Simulation summary

KBr·H2O in Pmma by r2SCAN+rVV10 -> average K Bader charge 0.86 e, average O Bader charge -1.25 e, average H Bader charge 0.59 e, average Br Bader charge -0.79 e
SrGe$_2$Te$_3$ in P-3m1 by PET-OMat-S (machine-learned potential) -> elastic constant C$_{44}$ 39.16 GPa, Poisson's ratio (Hill) 0.246, polycrystalline longitudinal sound velocity 3.762 km/s, polycrystalline transverse sound velocity 2.185 km/s, elastic-constant Debye temperature T$_D$ 230.1 K
Ga$_2$Ba$_4$O$_7$ in P2$_1$/c, hydrogen at an interstitial site by HSE06 hybrid DFT -> (1+/1−) CTL above the VBM 3.46 eV, (1+/1−) CTL below the CBM 1.58 eV
Cr4Zn2CP in P-3m1 by MVS (remark: doubtful) -> magnetic moment 0.63 μB/atom
BaSr2NiO4 in C2/c, at 5 GPa by r2SCAN+rVV10 -> magnetic moment 0.25 μB/atom
Zn$_2$Sr$_2$P$_3$ in C2/m by r2SCAN meta-GGA -> incompressibility 62 GPa
Ge$_3$SSe$_5$ in P3m1, in the Sn$_3$SSe$_5$ lattice by rVV10 -> calculated energy band gap 0.00 eV
BeRb$_2$SiO$_4$ in Fddd by r2SCAN meta-GGA -> O quadrupolar coupling constant C$_Q$ (absolute value) 2.14 MHz, maximum oxygen nuclear quadrupole resonance (NQR) frequency 0.620 MHz
Zr2Fe2Zn in Immm by r2SCAN meta-GGA -> d$_{NN}$(Fe–Fe) 2.25 Å, shortest Fe–Zn distance 2.52 Å, shortest Zr–Fe distance 2.75 Å
Nb$_3$Pb/AlGaN$_2$(10-10) stack by r2SCAN meta-GGA -> interface energy E$_{int}$ 1.10 J/m^2
LiClO$_4$·3H$_2$O in P6$_3$mc by r2SCAN+rVV10 -> average phonon frequency of the Li atoms 372 1/cm, average phonon frequency of the H atoms 1678 1/cm, average phonon frequency of the Cl atoms 646 1/cm, average phonon frequency of the O atoms 442 1/cm
Bi4Ti3O12 in Pc, O vacancy, site 2a at 0.57 0.46 0.67, in the growth that favours it most by r2SCAN with HSE06 band edges (remark: further charges may be stable) -> E$_f$(q = +2, E$_F$ = E$_{VBM}$) -3.27 eV, E$_f$(q = +1, E$_F$ = E$_{VBM}$) -0.10 eV, E$_f$(q = 0, E$_F$ = E$_{VBM}$) 2.65 eV
RuGd$_7$I$_{12}$ in R-3 by DFT (PBEsol) (remark: doubtful) -> maximum local spin moment 6.984 μ_B
CoNiRbCl$_6$ in P312 by r2SCAN+U+rVV10 -> chlorine electric field gradient (V$_{zz}$) 14.2 ×10²¹ V/m², Cl-site field-gradient asymmetry parameter 0.95, Cl quadrupolar coupling constant C$_Q$ (absolute value) 28.0 MHz, maximum chlorine nuclear quadrupole resonance (NQR) frequency 16.0 MHz
Ir$_2$Rh$_2$CoCa$_2$B$_4$ in Fmmm by r2SCAN meta-GGA -> Co 3d orbital occupancy per atom 7.9, centroid of the occupied Co 3d PDOS (E$_F$ = 0) -1.50 eV, Rh 4d orbital occupancy per atom 8.3, centroid of the occupied Rh 4d PDOS (E$_F$ = 0) -2.70 eV, Ir 5d orbital occupancy per atom 7.9, centroid of the occupied Ir 5d PDOS (E$_F$ = 0) -3.65 eV
In$_2$Y$_2$Sr in P4/mbm by r2SCAN meta-GGA -> saturation magnetization 0.092 T, degree of spin polarisation at the Fermi energy 9 %
CaHfB$_2$O$_6$ in R-3 by r2SCAN meta-GGA -> incompressibility 125 GPa
a-Hf$_{29.4}$Al$_{4.8}$O$_{65.9}$ by r2SCAN+rVV10 (remark: a learned potential made the glass) -> mass per unit volume 8.807 g/cm^3, E-modulus 154.401 GPa, average coordination number of the cations 6.177, mean bond length 2.078 Å, formation energy E$_f$ -3.667 eV atom⁻¹
CrMg$_{30}$CaO$_{32}$ in P4/mmm by r2SCAN+U -> Cr quadrupolar coupling constant C$_Q$ (absolute value) 34.5 MHz, maximum chromium nuclear quadrupole resonance (NQR) frequency 17.2 MHz
SrBiSe2F in Pmn21 by r2SCAN+rVV10 -> magnetic moment 0.00 μB/atom
TiCoAl in P63/mmc by r2SCAN meta-GGA -> calculated energy band gap 0.00 eV
PtPd$_2$Sc$_5$ in I4/mcm by r2SCAN meta-GGA -> calculated energy band gap 0.00 eV
Y3Mg3RhCuGa in P-6 by r2SCAN meta-GGA -> gallium electric field gradient (V$_{zz}$) 3.34 ×10²¹ V/m², Ga-site field-gradient asymmetry parameter 0.00, Ga quadrupolar coupling constant C$_Q$ (absolute value) 13.8 MHz, maximum gallium nuclear quadrupole resonance (NQR) frequency 6.91 MHz
Cs2RbAlAs2 in Ibam by r2SCAN+rVV10 shifted to the HSE06 gap -> RI at 589 nm (along a) 3.19, b-axis refractive index at 589 nm 2.88, refractive index along the c axis at 589 nm 2.95
rock-salt SrO in Fm-3m by DFT (PBEsol) -> V/N 16.8 A^3/atom; vs observed: volume 14.99 Å³/atom (diffraction)
beta-Zn$_2$BaAs$_2$ by r2SCAN meta-GGA -> shear modulus 27.6 GPa, E-modulus 71.0 GPa, Poisson's ratio ν 0.28, crystal density 6.02 g/cm^3, modulus of hydrostatic compression 54.4 GPa, elastic anisotropy index Aᵁ 1.0
orthorhombic Ti$_{2}$ICl$_{5}$ in Amm2 by r2SCAN+U+rVV10 -> VB1–VB2 splitting in the spin channel of the VBM 0.73 eV
Al$_3$CoTa$_2$ in P6$_3$/mmc by r2SCAN meta-GGA -> magnitude of m$_s$(Co) with SOC 1.03 μ_B
VRb$_2$PoSe$_2$ in C2/m by r2SCAN+rVV10 -> ΔE$_{hull}$ 63 meV atom⁻¹, atomization energy per atom 3.45 eV atom⁻¹, crystal density 4.55 g/cm^3, formation energy E$_f$ calculated with spin–orbit coupling (SOC) -1.019 eV atom⁻¹
Pd$_2$Rh$_5$Mn in I4/mmm by r2SCAN meta-GGA (remark: metallic, and in good metals electrons carry most of the heat) -> bulk modulus divided by modulus of rigidity 2.13, longitudinal speed of sound 5.61 km/s, transverse elastic wave velocity v$_t$ 3.01 km/s, Debye velocity 3.36 km/s, Debye temperature 416 K, theoretical minimum κ$_L$ 1.1 W/mK
NiCu$_2$PSe$_4$ in P1 by r2SCAN meta-GGA -> crystal density 5.46 g/cm^3
SnCaSe$_3$ in R-3 by r2SCAN+rVV10 -> average Ca Bader charge 1.50 e, average Sn Bader charge 1.44 e, average Se Bader charge -0.98 e